Calculated properties

Calculations on GaAl$_6$ScP$_8$ (P3m1, no. 156) with GGA-PBEsol yield an atomic volume of 21.0 Å3/atom.
Calculations on RbSO2F (P21/m) with r2SCAN shifted to the HSE06 gap yield a refractive index (589 nm, 14° from c) of 1.48, a 589 nm refractive index along an indicatrix axis inclined at 30° to a of 1.58 and a refractive index for 589 nm light polarised parallel to the b-axis of 1.60.
With r2SCAN and HSE06, we obtain for CuCaSrO$_3$ (Imm2, no. 44) a static ε$_r$ of 14.3.
With r²SCAN, we obtain for K$_2$PtC$_4$N$_4$Br$_2$ (P2$_1$/c, no. 14) an atomic volume of 20.7 Å3/atom. When it is measured, the volume is 20.57 Å³/atom (diffraction).
With PBEsol, with HSE06's band energies, we obtain for SiSeS (Pmmn, no. 59) (carriers: electrons) an electron mobility μ$_e$ along the most favorable axis, from full electron–phonon matrix elements of 290 cm²/Vs, an electron weighted mobility μ$_w$ (mobility × DOS mass^(3/2)) of 69 cm²/Vs, an electron momentum relaxation time of 43 fs, a magnitude of the thermoelectric power α for electron doping of 10¹⁸ cm⁻³ within that model of 350 μV/K, a percentage of n-type resistivity due to acoustic-phonon scattering, rounded to the nearest 5% of 25 % and a HSE06 electron DOS effective mass of 0.48 m_0.
With r²SCAN, we obtain for ZnAsF$_5$ (C2/c, no. 15) a vibrational free energy at 50 K of 48 meV per atom, a vibrational free energy at 100 K of 44 meV per atom, a vibrational free energy at 200 K of 30 meV per atom, a vibrational free energy at 298 K of 6 meV per atom, a vibrational free energy at 600 K of -107 meV per atom and a vibrational free energy at 1000 K of -315 meV per atom.
Calculations on TiTl$_3$Cl$_6$ (P2$_1$/c, no. 14) with r2SCAN+U+rVV10 yield an energy above the ground-state hull of 9 meV per atom, a density ρ of 5.11 g/cm^3 and a ΔE$_f$ with SOC of -1.415 eV per atom.
With r²SCAN, we obtain for a Co$_6$CrTi$_3$Si$_2$(11$\bar{2}$2) slab (P3m1, no. 156) a surface energy γ of 2.47 J/m^2.
Calculations on In incorporated on the Ca sublattice in double perovskite CoCa$_2$TeO$_6$ (1-in-8 replacement) with r²SCAN yield a ΔE$_{sub}$ of 4.98 eV.
Calculations on Al$_2$ScN$_3$ (Cmc2$_1$, no. 36) with r²SCAN yield a d$_h$ of 5.6 pC/N, an algebraically smallest principal piezoelectric strain constant under a polar-axis field of -7.5 pC/N, a maximum shear piezoelectric coefficient of 21.5 pC/N and a maximum thickness-shear mode (TSM) coupling k² of 21.8 %.
With r²SCAN, we obtain for Fe3Al (Fm-3m) an atomic volume of 12.1 Å3/atom.
Calculations on VBr3 (P-1) with r2SCAN+U+rVV10 yield a net spin moment of 0.50 Bohr magnetons per atom.
Calculations on RhZr$_5$Sb$_3$ (P6$_3$/mcm, no. 193) with r²SCAN yield an avg. Bader charge (Zr) of 1.25 e, an avg. Bader charge (Rh) of -1.54 e and an avg. Bader charge (Sb) of -1.56 e.
With r²SCAN, we obtain for Ni$_{13}$Yb$_3$B$_2$ (P6/mmm, no. 191) a number of 2p electrons per boron atom in filled states of 2.6 and a band center ε_2p − E$_F$ of occupied B states of -4.47 eV.
With r2SCAN+rVV10, we obtain for BaCaAs2 (P-6m2) (remark: without LO-TO splitting) a top zone-centre optical mode of 231 cm-1.
Calculations on Sr6MgFe2WO14 (C2) with r2SCAN+U yield a bulk modulus B of 131 GPa.
Calculations on CuCo4InSe8 (F-43m) (at 300 K) with r²SCAN yield a cubic force at classical thermal amplitudes (% of harmonic) of 15, a four-phonon percentage of the total scattering rate of heat-carrying phonons of 5 and a wave-like tunneling share of κ$_L$ in percent of 3.
With HLE16, we obtain for Zn$_2$Mg$_3$PbSe$_6$ (Cm, no. 8) a m$_h$* (harmonic average over directions) of 1.720 m_0.
With r²SCAN, we obtain for Ta2Ru5As (Pbam) a number of 4p electrons per arsenic atom in filled states of 3.4 and a band center ε_4p − E$_F$ of occupied As states of -5.24 eV.
Calculations on Sr7Mn4O12 (P21/c) with r2SCAN+U shifted to the HSE06 gap yield a refractive index in the long-wavelength limit of 2.06, an ε$_∞$ of 4.23, an index of refraction n for 589 nm light of 2.15, a static electronic birefringence of 0.071, an optical birefringence at 589 nm of 0.094 and an Abbe number (ν$_d$) of 13.
Calculations on ordered YIn$_{1.5}$Ga$_{1.5}$ (Pmmm, no. 47) with r²SCAN yield a free-carrier plasma frequency of 6.05 eV, an rms band velocity at the Fermi level of 8.82 ×10⁵ m/s, a bulk resistivity × electron mean free path of 12.8 ×10⁻¹⁶ Ω m², an ω$_p$,min of 5.56 eV, a maximum plasma frequency of 6.56 eV and a ρλ along the most favorable axis of 11.0 ×10⁻¹⁶ Ω m².
With r2SCAN + SOC, we obtain for Mg3Hg2Se5 (I-4m2) (remark: The undoped crystal's own electrons and holes change the coefficient by 10 μV/K or more up to 10¹⁸ per cm³ at 900 K, and the second set's often at heavier doping and lower temperature too. Those values hang on the gap, and on giving electrons and holes the same relaxation time. r2SCAN usually makes a gap too narrow. HSE06 gives these bands a gap of 1.35 eV) a S (undoped, τ ∝ 1/DOS, 600 K) of -774 μV/K and a S (undoped, τ ∝ 1/DOS, 900 K) of -510 μV/K.
Calculations on Cs4Bi2O5 (P21/m) with r2SCAN+rVV10 yield a net spin moment of 0.00 Bohr magnetons per atom.
With r2SCAN+rVV10 with HSE06 band edges, we obtain for P6$_3$/mmc AuSn(10$\bar{1}$1) deposited on Amm2 La$_4$O$_4$Se$_3$(010) (remark: this method failed a lab check: a barrier's change between two metals on one substrate) a Schottky barrier height for electrons of 1.33 eV and a Schottky barrier height for holes of 0.897 eV.